First-principles data

## Hf$_{5}$TiC$_{6}$ [P4/mmm]
r2SCAN results
V/N: 12.2 A^3/atom

## LaPdAuIn$_{2}$ [P4/nmm]
r2SCAN results
V/N: 23.6 A^3/atom

## NiMo$_{2}$N$_{3}$ [P6$_{3}$/mmc]
r2SCAN results
V/N: 9.7 A^3/atom

## Y3Sc2Al3O12 [Ia-3d]
LDA results
V/N: 11.3 A^3/atom
measured: volume 11.55 Å³/atom (diffraction)

## Hg3ZnSTeSe2 [Amm2]
HSE06 results
V/N: 28.4 A^3/atom

## Ti$_{4}$Rh$_{2}$Pt$_{2}$Cu$_{3}$AgAl$_{4}$ [I$\bar{4}$2m]
r2SCAN+SOC results
V/N: 14.4 A^3/atom

## HfPdPt$_{6}$ [P4/mmm]
r2SCAN results
V/N: 15.6 A^3/atom

## Au$_{4}$SnSb$_{2}$ [C2/c]
r2SCAN results
V/N: 22.2 A^3/atom

## C16H14O6Zn [P21]
r2SCAN+rVV10 results
V/N: 8.9 A^3/atom

## CsKGaInCl$_{6}$ [R3]
optB88-vdW results
V/N: 30.1 A^3/atom

## Ta$_{5}$CuS [F$\bar{4}$3m]
r2SCAN results
V/N: 16.9 A^3/atom

## Fe3PtAs4 [Pm]
r2SCAN results
V/N: 15.3 A^3/atom

## Rb$_{4}$AuI$_{2}$Cl [P2/m]
SevenNet-l3i5+D3(BJ) (machine-learned potential) results
V/N: 43.6 A^3/atom

## ZrIr$_{2}$SiGe [I4mm]
SOGGA11 results
V/N: 16.4 A^3/atom

## YNiPdSn [F$\bar{4}$3m]
r2SCAN results
V/N: 18.1 A^3/atom

## CuGa$_{2}$(SeO$_{3}$)$_{4}$ [P2$_{1}$/c]
r2SCAN+U+rVV10 results
V/N: 13.5 A^3/atom

## TbScS$_{3}$ [Pnma]
r2SCAN results
V/N: 21.4 A^3/atom

## Li2ScIrO6 [P21/c]
r2SCAN results
V/N: 10.2 A^3/atom

## Ca$_{3}$Cu$_{4}$Al$_{4}$ [I$\bar{4}$3m]
r2SCAN results
V/N: 19.9 A^3/atom

## Ba$_{2}$ZnBiSb [P2$_{1}$/m]
r2SCAN+rVV10 results
V/N: 36.6 A^3/atom

## Gd2BiO2 [I4/mmm], +1% biaxial strain in the (001) plane
CHGNet 0.3.0 (machine-learned potential) results
V/N: 21.1 A^3/atom

## LuZrTi$_{4}$Co$_{6}$ [I4/mmm]
PET-OMat-S (machine-learned potential) results
V/N: 14.3 A^3/atom

## As2O3 [Pnma]
rVV10 results
V/N: 14.2 A^3/atom
measured: As2O3 (P21/c): volume 16.56 Å³/atom (diffraction)

## Ta$_{5}$V [P$\bar{3}$m1]
r2SCAN results
V/N: 17.3 A^3/atom